* Sc4S3 (Cmmm): HSE calculated E_gap 0.00 eV
* Ru3LuB (Pm-3m): HISS+SOC calculated E_gap 0.00 eV
* La4SeS3O4 (Cm), at 4 GPa: LAK calculated E_gap 1.88 eV
* ZrCuRbS3 (Cmcm): optB86b-vdW calculated E_gap 0.62 eV [lab value: band gap 1.44 eV (diffuse reflectance)]
* GeSi2 (P3m1), -1.2% uniaxial strain along [0001]: GLLB-SC calculated E_gap 0.84 eV
* EuTcP2O8 (C2/m): HSE calculated E_gap 0.00 eV
* RuSrTeO6 (P312), -0.8% uniaxial strain along [0001]: HSE calculated E_gap 1.90 eV
* potassium calcium niobate (P21/m): HSE calculated E_gap 3.45 eV [lab value: optical gap 3.5 eV (at an unstated temperature)]
* Mg2SeTe (I-42d), +2.4% biaxial strain in the (001) plane: WC calculated E_gap 2.07 eV
* ZrTl3F7 (R3m): HSE calculated E_gap 4.32 eV
* Cu2ZnGeTe3S (Cm), +3.6% uniaxial strain along [010], other dimensions held: sX-LDA calculated E_gap 0.32 eV
* Sc3NSe (Cmcm): HSE calculated E_gap 0.00 eV
* BaCdBiF (P4/nmm): HSE calculated E_gap 0.80 eV
* CdSnMg2Se4 (C2/m), -1.5% biaxial strain in the (010) plane: GW (G₀W₀@PBEsol) calculated E_gap 0.77 eV
* Sr4SbPBr2 (P21/m): HSEsol calculated E_gap 1.47 eV
* PbCdMnCl6 (P-31c): HSE calculated E_gap 4.41 eV
* Cu2RbICl2 (P21/m): HSE calculated E_gap 3.53 eV
* ZrTe (P63mc): HSE calculated E_gap 0.21 eV
* C6Br4O6Ru2 (C2/m): r2SCAN0+SOC calculated E_gap 4.46 eV
* Ag3NSeO3 (R3c): HSE calculated E_gap 1.85 eV
* SmAuIn (P-62m): r²SCAN (remark: 4f levels left out) calculated E_gap 0.00 eV
* beta-sodium tetrahydroborate (P42/nmc): HSE calculated E_gap 7.62 eV
* Ca(SCN)2·4H2O (P3221): HSE calculated E_gap 5.66 eV
* ilmenite cadmium metastannate: HSE calculated E_gap 2.80 eV [lab value: band gap 3.07 eV (ilmenite)]
* Au5Ge (P-1): HSE calculated E_gap 0.00 eV
* Zr2HfS2Se4 (P3m1): r²SCAN calculated E_gap 0.63 eV
* Al3PtCoPdHf3 (P-6): LDA calculated E_gap 0.00 eV
* YCd4O(BO3)3 (Cm): HSE calculated E_gap 3.74 eV
* BePb2Zn2Te5 (R3m): GGA-PBEsol (remark: doubtful: the gap is so narrow that the bands may be crossed or inverted) calculated E_gap 0.09 eV
* C4H10BaN8O6 (P-1): HSE calculated E_gap 3.14 eV
* Cd3HgTe4 (P-43m): DD-r2SCANH with spin-orbit coupling calculated E_gap 1.00 eV [lab value: Cd0.75Hg0.25Te (alloy, F-43m): optical gap 1.15 eV (film, electrodeposited as x = 0.72, annealed at 300 C with Hg loss, optical absorption)]
* Mo3Rh2Cu3 (R32): LDA calculated E_gap 0.00 eV